First-principles data

Task: estimate the PET-OMAD-S (machine-learned potential) result for CaMg2Sb2 (P-3m1).
Answer: entropy at 298.15 K 181.25 J/(mol K)

Task: estimate the r2SCAN, harmonic, at constant volume result for CuPt₂Li (R-3m).
Answer: harmonic heat capacity at 298 K by r2SCAN 91.6 J/(mol K)

Q: What does r2SCAN, harmonic, at constant volume give for Ca4SiO6 (R-3c) (element: Ca)?
A: The harmonic heat capacity at 298 K by r2SCAN is 210 J/(mol K).

Task: estimate the PET-OMAD-S (machine-learned potential) result for Ti₃TaC₄ (Pm-3m).
Answer: mean linear thermal expansion coefficient at 300 K 6.991 10⁻⁶/K, mean Grüneisen parameter at 300 K 1.898, heat capacity at constant pressure at 300 K 141.84 J/(mol K) and entropy at 298.15 K 115.84 J/(mol K)

Task: estimate the PET-OMAD-S (machine-learned potential) result for RuIr (P-3m1).
Answer: entropy at 298.15 K 61.06 J/(mol K)

Task: estimate the PET-OMAD-S (machine-learned potential) result for Mg3Sb2 (C2/m).
Answer: mean linear thermal expansion coefficient at 300 K 16.99 10⁻⁶/K, mean Grüneisen parameter at 300 K 1.488, heat capacity at constant pressure at 300 K 121.10 J/(mol K) and entropy at 298.15 K 188.65 J/(mol K)
In the lab, Mg3Sb2 (P-3m1) shows a linear thermal expansion coefficient of 22.3 10⁻⁶/K (polycrystal, 300 to 773 K, dilatometry) and a heat capacity of 124 J/(mol K) (298 K). In the lab, Mg3Sb2 (hexagonal, P-3m1) shows a standard entropy of 136.6 J/(mol K) (298 K).

Q: What does PBEsol give for GaSrSiH (P3m1)?
A: The lowest optical phonon at the zone centre (negative if imaginary) is 130.8 cm⁻¹, the mean linear thermal expansion coefficient at 300 K is 13.44 10⁻⁶/K, the thermal expansion coefficient across the c axis at 300 K is 8.728 10⁻⁶/K, the thermal expansion coefficient along the c axis at 300 K is 22.85 10⁻⁶/K, the mean Grüneisen parameter at 300 K is 1.188 and the heat capacity at constant pressure at 300 K is 76.00 J/(mol K).

Task: estimate the PET-OMAD-S (machine-learned potential) result for akimotoite (MgSiO₃).
Answer: mean linear thermal expansion coefficient at 300 K 6.791 10⁻⁶/K, thermal expansion coefficient across the c axis at 300 K 6.271 10⁻⁶/K, thermal expansion coefficient along the c axis at 300 K 7.832 10⁻⁶/K, mean Grüneisen parameter at 300 K 1.312, heat capacity at constant pressure at 300 K 81.00 J/(mol K) and entropy at 298.15 K 55.35 J/(mol K)
In experiments on it, the linear thermal expansion coefficient is 8.13 10⁻⁶/K (298 to 876 K, X-ray cell volumes), the linear thermal expansion coefficient is 10 10⁻⁶/K (ilmenite, along c, 298 to 876 K), the heat capacity is 77 J/(mol K) (300 K, smoothed fit to three published calorimetric data sets) and the standard entropy is 54.013 J/(mol K) (akimotoite, 298 K). In experiments on MgSiO3 (orthorhombic), the Grüneisen parameter is 0.926 (298 K, from measured expansion, bulk modulus and heat capacity).

Task: estimate the a learned potential, harmonic, at constant volume, on a structure that the potential relaxed and DFT didn't result for IrMgGe (Pnma) (element: Ge).
Answer: harmonic heat capacity at 298 K by a learned potential 69.6 J/(mol K)

Task: estimate the a learned potential, quasi-harmonic to first order, at constant pressure, on a structure that the potential relaxed and DFT didn't result for B2 OsHf.
Answer: heat capacity at constant pressure at 300 K by a learned potential 48.2 J/(mol K)

Task: estimate the LDA result for cubic diamond (C).
Answer: mean linear thermal expansion coefficient at 300 K 0.991 10⁻⁶/K, mean Grüneisen parameter at 300 K 0.749, heat capacity at constant pressure at 300 K 6.118 J/(mol K) and entropy at 298.15 K 2.262 J/(mol K)
Measurements on it find a linear thermal expansion coefficient of 1 10⁻⁶/K (diamond, 300 K, type IIa), a Grüneisen parameter of 1.1 (diamond, 298 K, from expansion), a heat capacity of 6.113 J/(mol K) (diamond, 298 K) and a standard entropy of 2.377 J/(mol K) (diamond, 298 K).

Q: What does PBEsol give for TaP (I4₁md)?
A: The lowest optical phonon at the zone centre (negative if imaginary) is 143.6 cm⁻¹, the mean linear thermal expansion coefficient at 300 K is 5.037 10⁻⁶/K, the mean Grüneisen parameter at 300 K is 1.423, the heat capacity at constant pressure at 300 K is 43.30 J/(mol K) and the entropy at 298.15 K is 48.06 J/(mol K).

Task: estimate the PET-OMAD-S (machine-learned potential) result for Ni₄LuY₃Sb₄ (P-43m).
Answer: mean linear thermal expansion coefficient at 300 K 11.41 10⁻⁶/K, mean Grüneisen parameter at 300 K 1.715, heat capacity at constant pressure at 300 K 291.0 J/(mol K) and entropy at 298.15 K 421.1 J/(mol K)

Q: What does PBEsol give for B2 CsI?
A: The mean linear thermal expansion coefficient at 300 K is 50.21 10⁻⁶/K, the mean Grüneisen parameter at 300 K is 2.144, the heat capacity at constant pressure at 300 K is 54.44 J/(mol K) and the entropy at 298.15 K is 122.84 J/(mol K).
Experiment gives CsI (Pm-3m) a linear thermal expansion coefficient of 48.6 10⁻⁶/K (traces of 0.01% Na, 0.05% Rb), a Grüneisen parameter of 2 (CsCl structure, 298 K, thermal expansion data), a heat capacity of 52.6 J/(mol K) (B2, 298.15 K) and a standard entropy of 123.05 J/(mol K) (298.15 K).

Q: What does r2SCAN, harmonic give for NiCa₄O₆ (R-3c) (element: Ca)?
A: The ratio of the lowest phonon gap's upper edge to its lower (1 if there is no gap) by r2SCAN is 1, the zero-point energy by r2SCAN is 62.6 meV per atom, the vibrational entropy at 298 K by r2SCAN is 201 J/(mol K), the mean frequency of Ca's vibrations by r2SCAN is 232 cm⁻¹, the mean force constant of Ca by r2SCAN is 145 N/m and the root-mean-square displacement of Ca along one axis at 0 K by r2SCAN is 0.0459 Å.

Q: What does PBEsol, quasi-harmonic to first order, at constant pressure, with the electrons' part, if any give for Al4ZrN5 (R3m)?
A: The heat capacity at constant pressure at 300 K by PBEsol is 163 J/(mol K).

Q: What does a learned potential, harmonic, on a structure that the potential relaxed and DFT didn't give for LiHo(CN2)2 (C2/m)?
A: The ratio of the lowest phonon gap's upper edge to its lower (1 if there is no gap) by a learned potential is 1.1, the zero-point energy by a learned potential is 104.5 meV per atom and the vibrational entropy at 298 K by a learned potential is 144.8 J/(mol K).

Task: estimate the a learned potential, harmonic, on a structure that the potential relaxed and DFT didn't result for ordered Rb₀.₅Li₀.₅AlSe₂ (Cc).
Answer: ratio of the lowest phonon gap's upper edge to its lower (1 if there is no gap) by a learned potential 1.12, zero-point energy by a learned potential 36.9 meV per atom and vibrational entropy at 298 K by a learned potential 134.0 J/(mol K)

Q: What does a learned potential, harmonic, on a structure that the potential relaxed and DFT didn't give for Au₂Ta₃LiH₄ (P4/mmm) (element: H)?
A: The ratio of the lowest phonon gap's upper edge to its lower (1 if there is no gap) by a learned potential is 2.23, the zero-point energy by a learned potential is 112.1 meV per atom, the vibrational entropy at 298 K by a learned potential is 248 J/(mol K) and the mean frequency of H's vibrations by a learned potential is 1285 cm⁻¹.

Q: What does r2SCAN, quasi-harmonic to first order, at constant pressure, with the electrons' part, if any give for ZnAl2O4 spinel (Fd-3m)?
A: The heat capacity at constant pressure at 300 K by r2SCAN is 119.7 J/(mol K).
Experiment gives it a heat capacity of 119.36 J/(mol K) (298 K).

Q: What does r2SCAN+rVV10, harmonic, at constant volume give for cubic As₄O₆?
A: The harmonic heat capacity at 298 K by r2SCAN is 189 J/(mol K).
Measurements on it find a heat capacity of 95.65 J/(mol K) for As2O3 (arsenolite, 298 K).

Task: estimate the PBEsol result for hcp Lu.
Answer: lowest optical phonon at the zone centre (negative if imaginary) 72.34 cm⁻¹, mean linear thermal expansion coefficient at 300 K 8.873 10⁻⁶/K, thermal expansion coefficient across the c axis at 300 K 5.806 10⁻⁶/K, thermal expansion coefficient along the c axis at 300 K 15.01 10⁻⁶/K, mean Grüneisen parameter at 300 K 0.866 and heat capacity at constant pressure at 300 K 25.86 J/(mol K)
When it is measured, the linear thermal expansion coefficient is 9.9 10⁻⁶/K (hcp, 298 K), the linear thermal expansion coefficient is 4.8 10⁻⁶/K (in the basal plane, 295 K, CRC Handbook rare-earth table), the linear thermal expansion coefficient is 20 10⁻⁶/K (along c, 293 K), the Grüneisen parameter is 1.15 (hcp) and the heat capacity is 27.1 J/(mol K) (hcp, 293 K).

Task: estimate the self-consistent phonons (a learned potential corrected by r2SCAN, on DFT's structure as the potential relaxed it when warm) result for chalcopyrite BeGeAs₂ (temperature: 300).
Answer: vibrational free energy at 300 K by SCPH in a potential corrected to r2SCAN 9.9 meV per atom, vibrational entropy at 300 K by SCPH in a potential corrected to r2SCAN 103.6 J/(mol K), temperature from which it is stable by SCPH in a potential corrected to r2SCAN 0.0 K and anharmonicity σ, without zero-point motion, at 300 K by SCPH in a potential corrected to r2SCAN 0.16

Task: estimate the r2SCAN, harmonic, at constant volume result for AuPd₂ (Pnma) (element: Au).
Answer: harmonic heat capacity at 298 K by r2SCAN 72.3 J/(mol K)